Simulation summary

wurtzite ZnS (space group P63mc) by r2SCAN+rVV10 → bulk modulus B0 81 GPa [experiment: bulk modulus = 76 GPa (single crystal)]
Sc5Ni4Cu (space group P4/mmm) by r2SCAN meta-GGA → Im ε_inter at ħω = 0.5 eV 24, Im ε_inter at ħω = 0.75 eV 18, Im ε_inter at ħω = 1 eV 16, Im ε_inter at ħω = 1.25 eV 8.3, Im ε_inter at ħω = 1.5 eV 6.0, Im ε_inter at ħω = 2 eV 5.7
Sn3ZrS4Se4 (space group P2/m) by HSE06+D3(BJ) → calculated lowest direct bandgap 1.419 eV
Ti2Ag (space group I4/mmm) by AM05 → DOS near EF (about ±0.2 eV) 0.706 states/eV per atom, average band velocity magnitude at EF 3.300 10⁵ m/s
β-Ga2O3, substitutional F on the O site adjacent to a H interstitial defect by HSE06 hybrid DFT → binding energy for (F_O-H_i)•• from F_O• + H_i• (positive = bound) -0.34 eV, binding energy for (F_O-H_i)× from F_O• + H_i• + 2 e⁻ (positive = bound) 0.35 eV
Cs2PaAt6 (space group Fm-3m) by r2SCAN+rVV10 → formation energy per atom -1.3 eV atom⁻¹
Pb4SSeTe2 (space group P4/mmm) by SevenNet-l3i5 (machine-learned potential) → C44 11.09 GPa, Poisson's ratio (Voigt–Reuss–Hill average) 0.286, polycrystalline longitudinal sound velocity 2.928 km s⁻¹, aggregate shear-wave velocity VS 1.602 km s⁻¹, ΘD (elastic) 167.1 K
Ca2RuZn6 (space group P-3m1), (0001) face, slab thickness = 5.8 Å by r2SCAN meta-GGA → average nearest-neighbor distance ⟨dNN⟩ 2.644 angstrom, height difference between the highest and lowest nuclei in the film 3.791 angstrom, closest atom–atom distance 2.530 angstrom
TcAlGe (space group I4mm) by r2SCAN meta-GGA → shortest Tc–Ge distance 2.61 angstrom, shortest Al–Ge distance 2.65 angstrom
RbCoS2 (space group R-3m) by PET-OMat-S (machine-learned potential) → Voigt–Reuss–Hill shear modulus 33.30 GPa, aggregate Young's modulus Y (VRH) 84.76 GPa, C11 127.1 GPa, C12 42.80 GPa, C13 30.59 GPa, C33 102.4 GPa
cubic Rb2TiF6 (space group Fm-3m), valence-band holes by r2SCAN+SOC (remark: The holes are so heavy that they may hop rather than move in bands, which the calculation assumes) → peak relaxation-time-normalized power factor at 300 K 14 ×10¹⁰ W/(m K² s), peak relaxation-time-normalized power factor at 600 K 11 ×10¹⁰ W/(m K² s), peak relaxation-time-normalized power factor at 900 K 9.2 ×10¹⁰ W/(m K² s)
SrAl2Si2O8 (space group P-3c1), temperature: 300 K by r2SCAN meta-GGA → median mean free path of heat carriers 16 nm, κ-weighted median phonon speed 3.1 km s⁻¹, median phonon lifetime (heat-carrying modes) 6.3 ps
Pb6ZnS2Se5 (space group R3m) by r2SCAN meta-GGA → crystal density 6.059 g/cm^3, average nearest-neighbor distance ⟨dNN⟩ 2.736 angstrom, lattice parameter along the a axis 4.101 angstrom, lattice parameter c 99.80 angstrom, mean distance between the lead site and the 4 closest atoms 2.977 angstrom
Eu2GeO5 (space group C2/c) by r2SCAN meta-GGA → calculated band gap Eg 0.3 eV
TiFe2Co5 (space group I4/mmm) by r2SCAN meta-GGA → Im ε_inter at ħω = 3 eV 26, Im ε_inter at ħω = 5 eV 5.5
Ba2GaBiAs (space group P2_1/m) by r2SCAN+rVV10 → ωp 2.62 eV, vF,rms 4.68 ×10⁵ m/s, resistivity–mean free path product (ρλ) 36.2 ×10⁻¹⁶ Ω m², smallest principal plasma frequency 0.77 eV, maximum plasma energy ħω_p 4.27 eV, figure of merit ρλ along the optimal transport axis 14.1 ×10⁻¹⁶ Ω m²